{"formula": "Sr₂CaF₆", "sg": "Immm, #71", "case": "at 300 K", "xc": "DFT (r2SCAN)", "median free path (heat carriers) [nm]": 21, "median speed (heat carriers) [km/s]": 2.9, "median lifetime (heat carriers) [ps]": 6.4}
{"formula": "La₂PtO₄", "sg": "Cmce, #64", "xc": "DFT (r2SCAN)", "electron mass (along b) [m_e]": 1.4, "electron mass (along c) [m_e]": 1.4}
{"formula": "V₃O₅F", "sg": "P1̄, #2", "xc": "r2SCAN+U", "field gradient Vzz (F) [×10²¹ V/m²]": -8.38, "field gradient's asymmetry (F)": 0.39}
{"formula": "NiV₂O₄(SeO₃)₂", "sg": "P1̄, #2", "xc": "r2SCAN+U", "density [g/cm³]": 4.43, "energy above competing phases [meV/atom]": 0}
{"formula": "Pt2GeO6", "sg": "C2/m", "xc": "r2SCAN+rVV10", "elastic constant (C46) [GPa]": 66.2}
{"formula": "Ba2SrGe2", "sg": "R-3", "xc": "DFT (r2SCAN)", "density [g/cm³]": 4.59, "energy above competing phases [meV/atom]": 49, "cohesive energy [eV/atom]": 3.36, "states at Fermi level [per eV per atom]": 0.54}
{"formula": "Ag2Ga2Se3S", "sg": "C2", "xc": "DFT (r2SCAN)", "shear modulus [GPa]": 18, "Young's modulus [GPa]": 48}
{"formula": "CaMgP₂O₇ (calcium magnesium pyrophosphate)", "sg": "P1̄, #2", "case": "calcium antisite on the magnesium site (Ca_{Mg}), in the growth that favours it most", "xc": "r2SCAN with HSE06 band edges", "remark": "further charges may be stable", "formation energy with Fermi level in mid gap [eV]": 0.35}
{"formula": "BeGeN₂", "sg": "Pna2₁, #33", "xc": "r2SCANh", "net moment [μB per atom]": 0.00}
{"formula": "Y₂Si₉B₃₆C", "sg": "Cm, #8", "xc": "DFT (r2SCAN)", "electron mass (at 23° from the normal to the ab plane) [m_e]": 0.49, "electron mass (along b) [m_e]": 0.54, "electron mass (at 5° from [10−1]) [m_e]": 0.75}
{"formula": "Pt2Ge", "sg": "I4/mmm", "xc": "DFT (r2SCAN)", "energy of formation [eV per atom]": -0.43}
{"formula": "BaPt₂Zn₅", "sg": "Immm, #71", "xc": "DFT (r2SCAN)", "absorption of a small sphere in water (400 to 700 nm) [μm²/μm³]": 30, "absorption of a small sphere in water (700 to 1350 nm) [μm²/μm³]": 4.9}
{"formula": "BaSb₂B₄O₁₂", "sg": "C2/c, #15", "xc": "DFT (r2SCAN)", "electron Frohlich coupling": 3.42, "electron polaron binding [meV]": 173, "electron polaron mass [m_e]": 1.5, "hole Frohlich coupling": 8.24, "mean longitudinal polar phonon [meV]": 48}
{"formula": "orthorhombic germanium monosulfide", "xc": "PBE0", "electronic permittivity": 8.82, "measured": "electronic permittivity = 14.8 (along c)"}
{"formula": "Ga₂AsP (001) covered by Ta", "xc": "DFT (r2SCAN)", "interface energy [J/m²]": 0.292}
{"formula": "LaTa₃O₉", "sg": "C2/m, #12", "case": "lanthanum antisite on the tantalum site (La_{Ta}), site 4i at 0.25 0 0.73", "xc": "r2SCAN with HSE06 band edges", "unpaired electrons (charge +1)": 1, "unpaired electrons (charge 0)": 0.00, "unpaired electrons (charge -2)": 0.00}